Calculated properties

HSE06@PBE run on 3C-SiC (space group F-43m), at 4 GPa finished: calculated bandgap energy = 2.25 eV; vs experimental value: SiC (β (cubic, 3C), F-43m) at ambient pressure: band gap = 2.3 eV
DFT (PBEsol) run on rock-salt MgS (space group Fm-3m, #225), under an applied pressure of 10 GPa finished: C44 = 60.02 GPa, polycrystalline Poisson's ratio ν (Hill average) = 0.247, longitudinal sound velocity v_l (polycrystalline) = 8.458 km/s, polycrystalline shear wave velocity = 4.903 km/s, θ_D^el = 647.5 K
the learned potential PET-MAD, at its own relaxed structure and not DFT's run on Li5IrPb2 (space group R3m, #160) finished: MLIP-optimized volume = 16.98 Å^3/atom, formation energy ΔE_f predicted by a machine-learned interatomic potential (MLIP) for its own relaxed structure = -0.305 eV/atom, distance to the convex hull for the structure optimised solely with a machine-learnt potential = 56 meV/atom
DFT (r2SCAN) run on Sc8O11 (space group P-1, #2) finished: density = 3.74 g/cm3, formation energy with respect to competing phases = 26 meV/atom, cohesive energy of the solid = 7.04 eV/atom
hybrid DFT (HSE06) run on LiAsSe2 (space group Cc) finished: calculated bandgap energy = 1.34 eV; vs experimental value: optical gap = 1.06 eV (at an unstated temperature)
DFT (r2SCAN) run on fcc Au finished: θ_D^el = 128.9 K; vs experimental value: Debye temperature = 164 K (calorimetric)
DFT (r2SCAN) run on BeCo2O4 (space group P-3m1, #164) finished: E_form = -1.75 eV/atom
DFT (LDA) run on BiSbSe2Te (space group R3m, #160) finished: calculated bandgap energy = 0.27 eV; vs experimental value: BiSbSe2Te (alloy, R-3m): band gap = 0.26 eV (5 K, onset of infrared transmittance)
r²SCAN+rVV10 run on CeHf2O6 (space group Pmmn, #59) finished: density = 9.35 g/cm3, formation energy with respect to competing phases = 82 meV/atom, cohesive energy of the solid = 7.62 eV/atom
PET-MAD-S 1.6 (machine-learned potential) run on PdAuSnSb (space group P3m1, #156) (remark: without LO-TO splitting) finished: highest Γ-point phonon frequency = 189 cm⁻¹
DFT (r2SCAN) run on Ba2GaAl3Si4 (space group P-4m2) finished: incompressibility = 47 GPa
r²SCAN+D3 run on BaAl2Si2 (space group Pnma, #62) finished: E_form = -0.37 eV/atom
DFT (r2SCAN) run on NaBa2H5 (space group Cccm, #66) finished: magnetization M = 0.00 μB/atom
r²SCAN+U run on MnVO(PO4) (space group P-1, #2) finished: density = 3.93 g/cm3
DFT (r2SCAN) run on Hg2TaAsO6 (space group P312, #149) finished: E_form = -1.60 eV/atom
r²SCAN+rVV10 run on TlLuMg3S5 (space group R3m) finished: density = 4.34 g/cm3, formation energy with respect to competing phases = 46 meV/atom, cohesive energy of the solid = 4.43 eV/atom
DFT (PBEsol) run on CaY2Ag2S5 (space group Cm, #8) finished: density = 4.49 g/cm3
MACE-MPA-0 (machine-learned potential) run on TaRuNiAl (space group P4mm, #99) (remark: doubtful: it relaxed to a cell whose proportions differ from the given one's by over 8%) finished: average volume per atom = 14.1 Å^3/atom
DFT (PBE) run on CsNa2BO3 (space group Pmmn, #59) finished: calculated bandgap energy = 3.28 eV
GW (G₀W₀@LDA) run on ordered Sc0.5In0.5N (space group P4/mmm, #123), under an applied pressure of 3 GPa finished: calculated direct band gap = 1.843 eV
DFT (r2SCAN) run on NaFe2Pd3 (space group P6/mmm, #191) finished: E_form = 0.05 eV/atom
DFT (LDA) run on breithauptite (NiSb), +1.5% axial strain in the [0001] direction finished: average volume per atom = 16.4 Å^3/atom; vs experimental value: unstrained NiSb (P63/mmc): volume = 17.22 Å³/atom (diffraction)
DFT (PBEsol) run on W2IrCu (space group Pmm2, #25) finished: density = 18.24 g/cm3, mean nearest-neighbor separation = 2.686 angstrom, lattice constant a = 2.720 angstrom, cell length b = 4.374 angstrom, c lattice constant = 4.771 angstrom, mean distance between the copper site and the 12 closest atoms = 2.710 angstrom
DFT (PBEsol) run on ordered Si0.5Sn0.5 (space group P-6m2, #187), (0001) biaxial strain, ε = -1.6% finished: G_Hill = 35.73 GPa, Young's modulus E in the Hill approximation = 91.38 GPa, C11 = 124.6 GPa, C12 = 48.88 GPa, C13 = 32.13 GPa, C33 = 143.8 GPa